DFT results

crystal  symmetry  system  functional  result  experiment
wurtzite InN  P63mc  -  r2SCAN, harmonic  top-to-bottom frequency ratio of the lowest-lying gap in the r2SCAN phonon spectrum (set to 1 in the absence of a gap) 1.91; r2SCAN phonon cutoff frequency ω_max 598 cm⁻¹; lowest zone-center optical phonon frequency from r2SCAN (imaginary modes shown as negative) 87 cm⁻¹  -
BaHI  P4/nmm  fixed BaFI cell  PBEsol  mean nearest-neighbour distance 2.951 Å; average H-site bond length (4 nearest neighbors) 2.672 Å  -
YbGaSn  P63/mmc  -  BEEF-vdW  density ρ 7.68 g/cm³; total DOS at the Fermi energy 0.26 per eV per atom  -
defect chalcopyrite ZnGa2Se4  I-4  -  PBEsol  second-order elastic constant C13 33.05 GPa; second-order elastic constant C33 67.10 GPa; second-order elastic constant C44 36.37 GPa; Poisson's ratio (Hill) 0.245; polycrystalline longitudinal elastic wave velocity vl 3.852 km/s; vt (polycrystal) 2.238 km/s  -
tongbaite (Cr3C2)  -  -  PBE  atomic volume 8.8 Å^3/atom  volume 8.98 Å³/atom (diffraction)
KBaTeBr  R3m  -  vdW-DF-cx  density ρ 3.97 g/cm³; E_compound − E_competing phases 81 meV/atom  -
Ba2YCrO6  Fm-3m  -  r2SCAN+U  atomic volume 13.9 Å^3/atom  -
Lu2O2IBr  Pmm2  -  rev-vdW-DF2  density ρ 6.72 g/cm³; E_compound − E_competing phases 48 meV/atom  -
ScHfCuZn  P4mm  -  PBEsol  net magnetization 0.00 Bohr magnetons per atom  -
Ca2Pd3Ge4  Cmce  -  r2SCAN  E_f -0.61 eV/atom  -
cubic Laves phase ZrMo2  -  P = 5 GPa  WC+SOC  density of states N(E) averaged over approximately EF ± 0.2 eV 0.540 states/eV per atom  -
Ca2AgSi3  Fmmm  -  r2SCAN with the coupling to phonons  linear specific heat coefficient at the r2SCAN level 2.05 mJ/(mol K²)  -
MgTiNi2Bi2  I-42d  -  r2SCAN+rVV10  me* 1.11 m_0  -
YZrSb  I4/mmm  -  r2SCAN+rVV10  E_f -0.96 eV/atom  -
CrOsO4  Pnc2  -  r2SCAN+U  atomic volume 10.3 Å^3/atom  -
CsV2O5  Pmmn  -  r2SCAN  bulk elastic modulus 44 GPa  -